Laboratory data

## NiO (Fm-3m, 8 atoms per cell, diffraction)
Experimental results
volume of the unit cell: 72.88 Å³

## CsCN7 (P212121, 36 atoms per cell, 200 K, diffraction)
Experimental results
volume of the unit cell: 574.4 Å³